r2SCAN meta-GGA predicts that ZrPd4Zn2Ga in P4/mmm has a formation enthalpy of -0.61 eV atom⁻¹.

DFT (PBEsol) gives tetragonal ordered In₀.₅Al₀.₅Se in I-42d, #122 a formation enthalpy of -0.56 eV atom⁻¹.

HSE06 hybrid DFT gives monoclinic TaCu in P2₁/m, #11 a formation enthalpy of 0.17 eV atom⁻¹.

r2SCAN meta-GGA predicts that hexagonal TiCu₂ in P6/mmm, #191 has a formation enthalpy of -0.11 eV atom⁻¹.

r2SCAN meta-GGA gives MnAl2 in C2/c a formation enthalpy of -0.23 eV atom⁻¹.

r²SCAN+rVV10 gives monoclinic C₆H₁₈Cl₂N₂O₂Zn in P2₁, #4 a formation enthalpy of -0.33 eV atom⁻¹.

r2SCAN meta-GGA gives hexagonal Mg₃RhCu₂In₃ in P-62m, #189 a formation enthalpy of -0.18 eV atom⁻¹.

PET-OMATPES (a learned potential that was trained on r²SCAN), at its own relaxed structure and not DFT's gives cubic Laves phase LuIr₂ a formation enthalpy of -0.91 eV atom⁻¹.

DFT-LDA predicts that rhombohedral SnPd₃Te₆ in R3m, #160 (remark: doubtful: it includes the strain energy of another functional's geometry) has a formation enthalpy of -0.29 eV atom⁻¹.

r2SCAN meta-GGA gives YbCoIn5 in P4/mmm a formation enthalpy of -0.29 eV atom⁻¹.

r2SCAN meta-GGA predicts that monoclinic Ac₃PtO₆ in P2/m, #10 has a formation enthalpy of -2.91 eV atom⁻¹.

r²SCAN+D3(BJ) gives tetragonal PtAg₄ in I4/m, #87 a formation enthalpy of -0.02 eV atom⁻¹.

rev-vdW-DF2 predicts that K3Ag2AuCl6 in C2/m has a formation enthalpy of -1.24 eV atom⁻¹.

r2SCAN meta-GGA predicts that trigonal Rh₂Se₃ in P-31c, #163 has a formation enthalpy of -0.47 eV atom⁻¹.

r2SCAN meta-GGA gives triclinic Ge₄AsP₃Se₄ in P1, #1 (remark: doubtful: it includes the strain energy of another functional's geometry) a formation enthalpy of -0.12 eV atom⁻¹.

r²SCAN+rVV10 gives orthorhombic InGa₂N₂As in Imm2, #44 a formation enthalpy of -0.21 eV atom⁻¹.

r2SCAN meta-GGA predicts that rhombohedral Ba₂EuTaO₆ in R-3, #148 has a formation enthalpy of -3.27 eV atom⁻¹.

r2SCAN meta-GGA predicts that SrNi4Si in P3 has a formation enthalpy of -0.29 eV atom⁻¹.

r2SCAN meta-GGA gives trigonal NaPd₂S₃ in P-3m1, #164 a formation enthalpy of -0.64 eV atom⁻¹.

r2SCAN meta-GGA predicts that hexagonal Rh₆Ge₂Si in P-62m, #189 has a formation enthalpy of -0.49 eV atom⁻¹.

r2SCAN meta-GGA predicts that tetragonal VPt₂ in I4/mmm, #139 has a formation enthalpy of -0.50 eV atom⁻¹. In experiments on VPt2 (Immm), the formation enthalpy is -111.6 kJ/mol (direct synthesis calorimetry at 1473 K).

r2SCAN meta-GGA gives orthorhombic Ti₃C in Immm, #71 a formation enthalpy of -0.48 eV atom⁻¹.

r2SCAN meta-GGA predicts that tetragonal Zr₃Nb₅Cu₄ in P4/mmm, #123 has a formation enthalpy of -0.06 eV atom⁻¹.

rVV10 gives tetragonal In₂SnF₄ in I4/mmm, #139 a formation enthalpy of -2.07 eV atom⁻¹.

r²SCAN+rVV10 gives orthorhombic Ag₃TaTe₂Se₂ in Cmm2, #35 a formation enthalpy of -0.33 eV atom⁻¹.

r2SCAN meta-GGA predicts that hcp Ni in P6₃/mmc, #194 has a formation enthalpy of 0.05 eV atom⁻¹.

r2SCAN meta-GGA predicts that monoclinic La₂NiGa in P2₁/m, #11 has a formation enthalpy of -0.47 eV atom⁻¹.

r2SCAN meta-GGA predicts that hexagonal Mn₅Si₃B in P-62m, #189 has a formation enthalpy of -0.35 eV atom⁻¹.

r²SCAN+rVV10 gives HgAl2S2 in P-6m2 a formation enthalpy of -0.77 eV atom⁻¹.

HSE06 hybrid DFT predicts that trigonal BeCd₂Se₂Te in P3m1, #156 has a formation enthalpy of -0.66 eV atom⁻¹.

r2SCAN meta-GGA predicts that cubic Zn₃MnSe₄ in P-43m, #215 has a formation enthalpy of -0.75 eV atom⁻¹.

DFT (PBEsol) gives monoclinic K₂Al₂Se₃S in Pm, #6 a formation enthalpy of -1.12 eV atom⁻¹.